We ran DFT-HSE06 on Zr3Ag in P-6m2 and found that its volume is 22.0 Å³ per atom. Experiment gives Zr3Ag (P4/mmm) a volume of 20.78 Å³/atom (diffraction). We ran r2SCAN+rVV10 on RbLuS2 in R-3m and found that its electron effective mass is 0.50 electron masses. We ran DFT-r2SCAN on FeMnSb in Pnma and found that its magnetisation is 0.88 T and its spin polarisation at Fermi level is 27 %. When Pt2PdRh4 in R-3m is calculated with DFT-HSE06, the calculated band gap is 0.00 eV. When holes in rock-salt RbBr in Fm-3m is calculated with r2SCAN with spin–orbit coupling, the Seebeck coefficient at 300 K (doping 1e+18 per cm³) is 679 μV/K, the Seebeck coefficient at 300 K (doping 1e+19 per cm³) is 481 μV/K, the Seebeck coefficient at 300 K (doping 1e+20 per cm³) is 287 μV/K and the Seebeck coefficient at 300 K (doping 1e+21 per cm³) is 126 μV/K. We ran DFT-r2SCAN on Ti4NiS8 in C2/m and found that its log moment slope with log volume is 2.57 and its hydrostatic bulk modulus is 62.7 GPa. When a Mg-for-In substitution (Mg_In) in ordered In0.75Ga0.25P in P-43m (optimal growth conditions for forming the defect) is calculated with r2SCAN with HSE06 band edges, the formation energy with Fermi level at valence band top (charge 0) is 1.21 eV and the formation energy with Fermi level at valence band top (charge -1) is 1.26 eV. We ran DFT-r2SCAN on Rh3ZrMg3 in Cmmm and found that its plasma frequency is 3.62 eV, its rms Fermi velocity is 5.23 ×10⁵ m/s, its resistivity times mean free path is 20.6 ×10⁻¹⁶ Ω m², its lowest plasma frequency is 3.40 eV, its highest plasma frequency is 3.80 eV and its resistivity times mean free path along best axis is 18.0 ×10⁻¹⁶ Ω m². When the (010) surface of SrZnNiP2O8 in P-1 (Zn-terminated, with O, O, O, P and O beneath) is calculated with r2SCAN+U, the moment within spheres of topmost atoms (Ni) is 1.66 μB. When InRbPH in P6_3mc is calculated with DFT-PBEsol, the bulk modulus is 33 GPa. We ran DFT-r2SCAN on AgPt2RhBa6 in R3 and found that its electrons per atom (filled shells, Ba 5p) is 6.0, its band centre from the Fermi level (filled shells, Ba 5p) is -13.96 eV, its electrons per atom (filled shells, Rh 4d) is 9.1, its band centre from the Fermi level (filled shells, Rh 4d) is -1.59 eV, its electrons per atom (filled shells, Pt 5d) is 9.5 and its band centre from the Fermi level (filled shells, Pt 5d) is -2.72 eV. We ran r2SCAN+rVV10 on glassy BSiON (23.2 at.% B, 15.5 at.% Si, 52.1 at.% O and 9.2 at.% N) (remark: a learned potential made the glass) and found that its longitudinal speed of sound is 5.25 km/s and its transverse speed of sound is 2.93 km/s.